Computed values

Q: What does r2SCAN+rVV10 give for Tl3CeY2Te6 (C2/m)?
A: The distance to the convex hull is 2 meV/atom, the atomization energy per atom is 4.17 eV per atom, the density is 6.72 g/cc and the E_form (SOC) is -1.202 eV per atom.

Task: estimate the r2SCAN+U result for CuMg14VO16 (Pmmm).
Answer: magnitude of C_Q(V) 7.07 MHz and V NQR frequency ν_NQR (highest line) 1.48 MHz

Task: estimate the r2SCAN + spin-orbit coupling result for half-Heusler BiHoPd (remark: The undoped crystal's own electrons and holes change the coefficient by 10 μV/K or more up to 10¹⁹ per cm³ at 300 K, up to 10²⁰ at 600 K and up to 10²⁰ at 900 K, and the second set's often at heavier doping and lower temperature too. Those values, of which some even have their sign reversed, hang on the gap, and on giving electrons and holes the same relaxation time. In the DFT code and without spin-orbit coupling, HSE06 gives these bands a gap of 0.15 eV).
Answer: thermopower of the undoped material at 600 K assuming DOS-proportional scattering 37 uV/K and thermopower of the undoped material at 900 K assuming DOS-proportional scattering 53 uV/K

Q: What does r2SCAN give for CoFe₆Pd (R-3m)?
A: The Im ε_inter at ħω = 0.5 eV is 38, the Im ε_inter at ħω = 0.75 eV is 57, the Im ε_inter at ħω = 1 eV is 44, the Im ε_inter at ħω = 1.25 eV is 29, the Im ε_inter at ħω = 1.5 eV is 24 and the Im ε_inter at ħω = 2 eV is 20.

Task: estimate the r2SCAN+rVV10 result for the ZnSiAs₂(100)/GaP(100) heterojunction, fit 2 (remark: not checked against measurements).
Answer: E_v(ZnSiAs₂) - E_v(GaP) 0.35 eV and E_c(ZnSiAs₂) - E_c(GaP) -0.09 eV

Q: What does HSE06 give for Ni2MoS2Se4 (P3m1) (remark: doubtful: it includes the strain energy of another functional's geometry)?
A: The E_f is -0.33 eV per atom.

Q: What does r2SCAN give for BaCuIrO₆ (C2)?
A: The K_0 is 81 GPa.

Q: What does HSE06 + spin-orbit coupling give for Ag₃LiO₂ (Ibam)?
A: The intrinsic carrier concentration n_i at T = 900 K is 1.6e+15 per cm³.

Task: estimate the r2SCAN result for C₄HgMnN₄Se₄ (I-4).
Answer: K_0 9 GPa

Task: estimate the PBEsol result for ordered In₀.₈Ga₀.₂As (Imm2) (remark: without LO-TO splitting).
Answer: highest optical phonon frequency at Γ 242 1/cm
Experimentally, In0.8Ga0.2As (alloy, F-43m) has a highest zone-centre phonon of 250 cm⁻¹ (far-infrared reflectivity).

Q: What does r2SCAN + spin-orbit coupling give for Cl₆CrKY (C2/c)?
A: The magnetocrystalline anisotropy constant is 0.22 MJ/m³, the MAE is 0.36 meV per magnetic atom and the total spin magnetisation (μ₀M_spin) is 0.18 T.

Task: estimate the rev-vdW-DF2 result for BiCO₃ (R3m).
Answer: E_f -1.30 eV per atom

Q: What does PBEsol give for Li2GeSe3 (Imm2) (+2% biaxial strain in the (001) plane) (remark: without LO-TO splitting)?
A: The highest optical phonon frequency at Γ is 362 1/cm.

Q: What does r2SCAN give for BKMgO₃ (P2₁3) (remark: signs depend on the cell's orientation)?
A: The ionic Pockels tensor component r41^ion is 0.00 pm/V.

Task: estimate the r2SCAN result for amorphous Ge23In12Se65 (remark: a learned potential made the glass).
Answer: static dielectric constant 10.265

Q: What does r2SCAN give for Ca₃InMg₂Pt₃ (Amm2)?
A: The second-order elastic constant C11 is 99.5 GPa, the second-order elastic constant C12 is 57.4 GPa, the second-order elastic constant C13 is 62.2 GPa, the second-order elastic constant C22 is 107 GPa, the second-order elastic constant C23 is 48.3 GPa and the second-order elastic constant C33 is 111 GPa.

Q: What does r2SCAN give for VPt3 on β-Ga2O3(001)?
A: The γ_int is 1.61 J/m2.

Task: estimate the r2SCAN result for MgO₆Sr₂Te (C2/m).
Answer: low-frequency dielectric constant 14.4

Task: estimate the r2SCAN result for GaMg₂N₄Ta (Pmn2₁).
Answer: Pugh's ratio B/G 2.17, longitudinal speed of sound 6.42 km/s, transverse speed of sound 3.43 km/s, mean acoustic wave velocity 3.83 km/s, Debye temperature θ_D 490 K and κ_L,min 1.4 W/m·K

Q: What does r2SCAN give for AgB₂O₁₆S₄(100) surface (P-1) (top layer O, then SO₂)?
A: The surface energy is 0.09 J/m2.

Q: What does r2SCAN+rVV10 give for non-crystalline Si₀.₄₆C₀.₅₄ (2.310 g/cc) (remark: a learned potential made the glass)?
A: The constant-volume specific heat (harmonic approximation, 100 K) is 0.185 J/(g K), the constant-volume specific heat (harmonic approximation, 150 K) is 0.366 J/(g K), the constant-volume specific heat (harmonic approximation, 200 K) is 0.533 J/(g K), the constant-volume specific heat (harmonic approximation, 250 K) is 0.673 J/(g K), the constant-volume specific heat (harmonic approximation, 300 K) is 0.786 J/(g K) and the constant-volume specific heat (harmonic approximation, 400 K) is 0.945 J/(g K).

Q: What does r2SCAN give for AgCuInY(110) surface (F-43m) (t_film = 4.8 Å)?
A: The average nearest-neighbor distance is 2.778 Å, the film thickness t from the outermost nuclear positions is 3.078 Å and the shortest interatomic distance is 2.703 Å.

Q: What does MS-B86bl give for BiInPd (P6₃mc)?
A: The average volume per atom is 24.3 Å³/atom.

Task: estimate the r2SCAN result for Cd3Zn2S4Se (R3m) (-1.5% uniaxial strain along [11-20]).
Answer: lowest optical phonon frequency at Γ (imaginary shown as negative) 25.67 1/cm

Q: What does r2SCAN+rVV10 give for AgBr₃ClRb₂ (Amm2)?
A: The magnetic moment per atom is 0.00 μB per atom.

Task: estimate the r2SCAN+D3(BJ) result for Al₂As₆BGaIn₂ (Cm).
Answer: hole effective mass m_h* harmonically averaged over directions 0.169 m_0 and mixing energy relative to GaAl₄BAs₆ and GaIn₄BAs₆ in the Cm structure -5.391 meV/atom

Q: What does r2SCAN+rVV10 give for ZrCO4 (P-1)?
A: The magnetic moment per atom is 0.00 μB per atom.

Task: estimate the HSE06 result for AgHfLiSe₃ (P2₁/m).
Answer: calculated minimum direct band gap 1.81 eV, calculated band-gap energy (incl. SOC) 1.72 eV and calculated E_g^dir (with SOC) 1.74 eV

Q: What does r2SCAN give for Ho₂O₁₁Te₄ (C2/c) (300 K)?
A: The lattice thermal conductivity is 2.5 W/m·K, the lattice contribution to thermal conductivity in the isotopically pure limit is 2.5 W/m·K, the polycrystalline lattice thermal conductivity (100 nm grain size) is 1.8 W/m·K, the lattice thermal diffusivity is 1.1 mm²/s, the C_V is 2.28 MJ/(m³ K) and the anharmonic phonon line width in % of frequency (heat-capacity-weighted average) is 2.4.

Task: estimate the r2SCAN result for BiF₄ (I4₁/amd).
Answer: principal EFG component V_zz at the Bi site 17.0 ×10²¹ V/m², electric field gradient asymmetry η at the bismuth nucleus 0.00, magnitude of C_Q(Bi) 173 MHz, Bi NQR frequency ν_NQR (highest line) 28.9 MHz, principal EFG component V_zz at the F site 14.9 ×10²¹ V/m² and electric field gradient asymmetry η at the fluorine nucleus 0.18

Task: estimate the CHGNet 0.3.0 (machine-learned potential) result for AgGe2Te3 (C2/c) (-2% biaxial strain in the (010) plane).
Answer: average volume per atom 26.4 Å³/atom

Task: estimate the TM result for AgAl₂Cu (P6₃mc) (lattice fixed to that of IrCuAl₂).
Answer: electronic DOS in a window of about ±0.2 eV centered on the Fermi energy 0.207 states/eV per atom